GaHgSbTe in R3m was studied in r2SCAN+rVV10, where its vibrational entropy (50 K) equals 43.6 J/(mol K), its vibrational entropy (100 K) equals 87.6 J/(mol K), its vibrational entropy (200 K) equals 147.6 J/(mol K), its vibrational entropy (298 K) equals 185.2 J/(mol K), its vibrational entropy (600 K) equals 254.0 J/(mol K) and its vibrational entropy (1000 K) equals 304.4 J/(mol K).
Within PBEsol+DMFT, PtCoMg$_4$Ba$_2$ in Pm is found to have an electronic heat capacity coefficient γ of 21.584 mJ/(mol K²).
Within r²SCAN, Mn5Co in Cmmm is found to have an energy above hull of 52 meV/atom, a cohesive energy of 3.54 eV/atom, a states at Fermi level of 0.66 per eV per atom, an unenhanced Sommerfeld coefficient of 9.36 mJ/(mol K²) and a density of 6.80 g/cm³.
Cd3MnO4 in Pmn21 was studied in r2SCAN+U, harmonic, where its vibrational entropy at 298 K by r2SCAN+U equals 223.2 J/(mol K), its lowest phonon among the waves that double the cell (negative if imaginary) by r2SCAN+U equals 34 cm⁻¹, its ratio of the lowest phonon gap's upper edge to its lower (1 if there is no gap) by r2SCAN+U equals 1.06, its highest phonon at Γ without the LO shift by r2SCAN+U equals 475 cm⁻¹, its most imaginary phonon (negative, or 0 if there is none) by r2SCAN+U equals 0 cm⁻¹ and its lowest optical phonon at Γ (negative if imaginary) by r2SCAN+U equals 48 cm⁻¹.
AuPd$_4$Ba$_2$Ge$_3$ in P$\bar{4}$m2 was studied in r²SCAN, where its energy above hull equals 86 meV/atom, its cohesive energy equals 4.19 eV/atom, its states at Fermi level equals 0.49 per eV per atom, its unenhanced Sommerfeld coefficient equals 11.6 mJ/(mol K²), its density equals 8.65 g/cm³ and its formation energy with spin-orbit coupling equals -0.631 eV/atom.
Within r2SCAN+rVV10, Ba2GdCl7 in P21/c is found to have an isochoric heat capacity (50 K) of 96 J/(mol K), an isochoric heat capacity (100 K) of 178 J/(mol K), an isochoric heat capacity (200 K) of 227 J/(mol K), an isochoric heat capacity (298 K) of 239 J/(mol K), an isochoric heat capacity (600 K) of 247 J/(mol K) and an isochoric heat capacity (1000 K) of 248 J/(mol K).
Within PET-MAD, harmonic, on a structure that the potential relaxed and DFT didn't, MoNi2Si2 in P21/c is found to have a ratio of the lowest phonon gap's upper edge to its lower (1 if there is no gap) by a learned potential of 1.12, a zero-point energy by a learned potential of 46.5 meV per atom and a vibrational entropy at 298 K by a learned potential of 122.5 J/(mol K).
Within r²SCAN, AlScCa in P6$_3$/mmc is found to have an energy above hull of 122 meV/atom, a cohesive energy of 3.43 eV/atom, a states at Fermi level of 0.22 per eV per atom, an unenhanced Sommerfeld coefficient of 1.56 mJ/(mol K²) and a density of 2.48 g/cm³.
Zn$_2$Fe$_2$LaC in P4/mmm was studied in PBEsol+DMFT, where its electronic heat capacity coefficient γ equals 21.954 mJ/(mol K²).
Within PBEsol+DMFT, the (110) surface of B2 RhGa in Pm-3m (4.2 Å film) is found to have an electronic heat capacity coefficient γ of 3.268 mJ/(mol K²).
CaTaNbCo3 in I4/mmm was studied in PBEsol+DMFT, where its electronic heat capacity coefficient γ equals 29.190 mJ/(mol K²).
Ta5Co in Cmmm was studied in PBEsol+DMFT, where its electronic heat capacity coefficient γ equals 19.986 mJ/(mol K²).
Within r2SCAN+rVV10, InMgAgSe$_3$ in Cm is found to have an isochoric heat capacity (50 K) of 60.6 J/(mol K), an isochoric heat capacity (100 K) of 102.6 J/(mol K), an isochoric heat capacity (200 K) of 133.2 J/(mol K), an isochoric heat capacity (298 K) of 141.6 J/(mol K), an isochoric heat capacity (600 K) of 147.6 J/(mol K) and an isochoric heat capacity (1000 K) of 148.8 J/(mol K).
LaCoAl6 in P4/mmm was studied in r²SCAN, where its energy above hull equals 59 meV/atom, its cohesive energy equals 4.15 eV/atom, its states at Fermi level equals 0.39 per eV per atom, its unenhanced Sommerfeld coefficient equals 7.44 mJ/(mol K²) and its density equals 4.03 g/cm³.
Sc2VO4(AsO4) in I-4m2 was studied in r²SCAN, where its vibrational entropy (50 K) equals 8 J/(mol K), its vibrational entropy (100 K) equals 44 J/(mol K), its vibrational entropy (200 K) equals 136 J/(mol K), its vibrational entropy (298 K) equals 214 J/(mol K), its vibrational entropy (600 K) equals 386 J/(mol K) and its vibrational entropy (1000 K) equals 529 J/(mol K).
Ba5Mg in P4/mmm was studied in r²SCAN, where its cohesive energy equals 2.01 eV/atom, its states at Fermi level equals 0.82 per eV per atom, its unenhanced Sommerfeld coefficient equals 11.64 mJ/(mol K²) and its density equals 3.31 g/cm³.
Rh$_4$MgCa in F$\bar{4}$3m was studied in r²SCAN, where its energy above hull equals 52 meV/atom, its cohesive energy equals 4.60 eV/atom, its states at Fermi level equals 1.04 per eV per atom, its unenhanced Sommerfeld coefficient equals 14.76 mJ/(mol K²) and its density equals 7.88 g/cm³.
Within r²SCAN, Pb$_3$Ba$_5$ in I4/mcm is found to have an energy above hull of 20 meV/atom, a cohesive energy of 3.07 eV/atom, a states at Fermi level of 0.21 per eV per atom, an unenhanced Sommerfeld coefficient of 4.00 mJ/(mol K²), a density of 5.99 g/cm³ and a formation energy with spin-orbit coupling of -0.760 eV/atom.
NiCoV$_6$ in Pm$\bar{3}$ was studied in r2SCAN, quasi-harmonic to first order, at constant pressure, with the electrons' part, if any, where its heat capacity at constant pressure at 300 K by r2SCAN equals 188.0 J/(mol K).
B2 GaCo (under 9 GPa) was studied in PBEsol+DMFT, where its electronic heat capacity coefficient γ equals 3.376 mJ/(mol K²).
CaCu3Sn4O12 in Im-3 was studied in r2SCAN+U, quasi-harmonic to first order, at constant pressure, with the electrons' part, if any, where its heat capacity at constant pressure at 300 K by r2SCAN+U equals 390 J/(mol K).
tetragonal Fe6IrPt in P4/mmm, No. 123 was studied in r²SCAN, where its energy above hull equals 19 meV/atom, its cohesive energy equals 5.27 eV/atom, its states at Fermi level equals 0.52 per eV per atom, its unenhanced Sommerfeld coefficient equals 9.84 mJ/(mol K²), its density equals 11.64 g/cm³ and its formation energy with spin-orbit coupling equals -0.164 eV/atom.
Within PBEsol+DMFT, Zn$_2$PdTa$_3$ in P4/mmm is found to have an electronic heat capacity coefficient γ of 11.400 mJ/(mol K²).
Within r²SCAN, SmScHgTl in F-43m is found to have an energy above hull of 38 meV/atom, a states at Fermi level of 0.55 per eV per atom, an unenhanced Sommerfeld coefficient of 5.20 mJ/(mol K²), a density of 9.98 g/cm³, a net moment without 4f moments of 0.90 μB per formula unit and a formation energy with spin-orbit coupling of -0.507 eV/atom.
SnCa$_2$O$_4$ in P$\bar{6}$2m was studied in r2SCAN, harmonic, where its ratio of the lowest phonon gap's upper edge to its lower (1 if there is no gap) by r2SCAN equals 1.04, its zero-point energy by r2SCAN equals 60.4 meV per atom and its vibrational entropy at 298 K by r2SCAN equals 140.0 J/(mol K). In the lab, SnCa2O4 (Pbam) shows a standard entropy of 128.3 J/(mol K) (298 K).
Within r2SCAN+DMFT at 600 K with a fixed double counting, Co$_2$P in P$\bar{6}$ is found to have a magnetic ions' share of the states at the poorer edge of the gap by DMFT, taken as 0 if there is no gap or a wide band sets it of 0.00 % and an electronic heat capacity coefficient by DMFT of 16.5 mJ/(mol K²).
Cu$_4$MgY$_5$ in P4/mmm was studied in r²SCAN, where its energy above hull equals 22 meV/atom, its cohesive energy equals 3.98 eV/atom, its states at Fermi level equals 0.66 per eV per atom, its unenhanced Sommerfeld coefficient equals 15.6 mJ/(mol K²) and its density equals 5.40 g/cm³.
Within r2SCAN+rVV10, amorphous Ta51Ti49 oxide (remark: a learned potential made the glass) is found to have a vibrational entropy at 300 K of 2.26 k_B per atom and a zero-point energy of 73.3 meV/atom.
AgAu in Pmma was studied in GGA-PBEsol, where its lowest optical phonon at the zone centre (negative if imaginary) equals 54.28 cm⁻¹, its mean linear thermal expansion coefficient at 300 K equals 15.34 10⁻⁶/K, its mean Grüneisen parameter at 300 K equals 2.748, its heat capacity at constant pressure at 300 K equals 51.00 J/(mol K) and its entropy at 298.15 K equals 88.30 J/(mol K). As measured, Au0.5Ag0.5 (alloy, Fm-3m) has a linear thermal expansion coefficient of 16.4 10⁻⁶/K (273 to 373 K, weighing in water at several temperatures).
MnFeCo2 in P4/mmm was studied in r²SCAN, where its energy above hull equals 19 meV/atom, its cohesive energy equals 4.54 eV/atom, its states at Fermi level equals 0.47 per eV per atom, its unenhanced Sommerfeld coefficient equals 4.40 mJ/(mol K²) and its density equals 8.22 g/cm³.
Pd$_2$La$_3$Sb$_4$ in C2/m was studied in r2SCAN+rVV10, where its energy above hull equals 99 meV/atom, its cohesive energy equals 4.75 eV/atom, its states at Fermi level equals 0.33 per eV per atom, its unenhanced Sommerfeld coefficient equals 6.93 mJ/(mol K²), its density equals 7.70 g/cm³ and its formation energy with spin-orbit coupling equals -1.110 eV/atom.
Ba6Si2Sb in Immm was studied in r²SCAN, where its energy above hull equals 59 meV/atom, its cohesive energy equals 3.29 eV/atom, its states at Fermi level equals 0.33 per eV per atom, its unenhanced Sommerfeld coefficient equals 6.93 mJ/(mol K²), its density equals 4.50 g/cm³ and its formation energy with spin-orbit coupling equals -0.613 eV/atom.